How well do first-principles methods describe anatase TiO2?

Direct gap: calculated: SCAN 2.87 eV; GW (G0W0 from PBEsol) 3.96 eV; GW (G0W0 from PBE) 3.94 eV; vdW-DF 2.35 eV; PBE+U 2.84 eV; GW (G0W0 from r2SCAN) 4.08 eV; r2SCAN+D4 2.88 eV; PBE0 4.71 eV; PBEsol0 4.66 eV; revPBE+D3 2.47 eV; PBE 2.42 eV; r²SCAN 2.87 eV; mBJ 3.52 eV; PBEsol 2.41 eV | expt.: 3.5 eV (smallest direct gap, anatase); 3.98 eV (smallest direct gap, anatase, experiment quoted from earlier work)
Volume: calculated: PBE 11.7 Å³/atom; PET-OMat-S (machine-learned potential) 11.72 Å³/atom; MACE-MPA-0 (machine-learned potential) 11.81 Å³/atom; HSE06 11.3 Å³/atom; HSE06+D3 11.08 Å³/atom; PBEsol 11.35 Å³/atom; vdW-DF-C09 11.35 Å³/atom; MS1 11.61 Å³/atom; PET-MAD-S 1.6+D3(BJ) (machine-learned potential) 11.24 Å³/atom; PBE0 11.29 Å³/atom; r²SCAN 11.4 Å³/atom; revPBE 11.87 Å³/atom; RPBE 11.97 Å³/atom; vdW-DF-cx 11.4 Å³/atom | expt.: 11.36 Å³/atom (diffraction); 11.17 Å³/atom (diffraction); 11.37 Å³/atom (298 K, diffraction); 12.01 Å³/atom (diffraction)
Electron mass: calculated: r²SCAN 0.627 m_e; RPBE 0.618 m_e; LDA+U 0.615 m_e; SCAN 0.619 m_e; rev-vdW-DF2 0.571 m_e; BLYP 0.612 m_e; PBE 0.604 m_e; LDA 0.536 m_e; mBJ 0.843 m_e; vdW-DF-cx 0.552 m_e; revPBE 0.593 m_e; vdW-DF 0.617 m_e; HSE06 0.607 m_e; PBEsol 0.562 m_e | expt.: 1 m_e (anatase, smallest effective mass, slightly oxygen-deficient)
Density: calculated: optB86b-vdW 3.86 g/cm³; r2SCAN+U+rVV10 3.88 g/cm³; PBE 3.777 g/cm³; r2SCAN+U 3.86 g/cm³; r²SCAN 3.88 g/cm³; PBEsol 3.896 g/cm³; LDA 3.991 g/cm³; HSE06+D3 3.99 g/cm³; r2SCAN+rVV10 3.91 g/cm³; vdW-DF3-opt2 3.87 g/cm³; rVV10 3.764 g/cm³; r2SCAN+D3(BJ) 3.89 g/cm³; HSE06 3.91 g/cm³; r2SCANh 3.91 g/cm³ | expt.: 3.894 g/cm³ (anatase, 298 K, X-ray density from lattice parameters); 3.9 g/cm³ (anatase, specific gravity); 3.79 g/cm³ (anatase, single crystal)
Formation energy: calculated: r2SCAN+D3(BJ) -3.382 eV/atom; HSEsol -3.3 eV/atom; PBEsol -3.157 eV/atom; WC -3.301 eV/atom; PBE+D3 -3.056 eV/atom; rVV10 -3.247 eV/atom; HSE06 -3.211 eV/atom; r²SCAN -3.332 eV/atom; LDA -3.401 eV/atom; PBE -3.048 eV/atom; r2SCAN+U+rVV10 -3.299 eV/atom; vdW-DF2 -3.371 eV/atom; HSE06+D3 -3.193 eV/atom; PBE+D3(BJ) -3.063 eV/atom | expt.: -939.7 kJ/mol, or -3.246 eV/atom (formation enthalpy, anatase, 298 K); -933.03 kJ/mol, or -3.2234 eV/atom (formation enthalpy, anatase, 298 K)
Static dielectric constant: calculated: PBEsol+D3(BJ) 47.27; r²SCAN 47; HSE06 42.2; PBEsol 48.56; LDA 41.61; PBE 59.44; PBEsol+U 29.11; r2SCANh 42.8; r2SCAN+D3(BJ) 44.71 | expt.: 31 (anatase, average over directions)
Band gap: calculated: GW (G0W0 from HSE06) 4.03 eV; PBEsol 2.08 eV; mBJ 3.19 eV; PBE+D3 2.10 eV; GW (G0W0 from PBEsol) 3.68 eV; mTASK 3.18 eV; r²SCAN 2.53 eV; LDA 2.04 eV; GW (G0W0 from PBE) 3.58 eV; PBE0 4.36 eV; GW (G0W0 from r2SCAN) 3.73 eV; HSE06 3.62 eV; B3LYP 3.88 eV; PBE 2.12 eV | expt.: 3.2 eV (anatase, bulk value); 3.23 eV (anatase)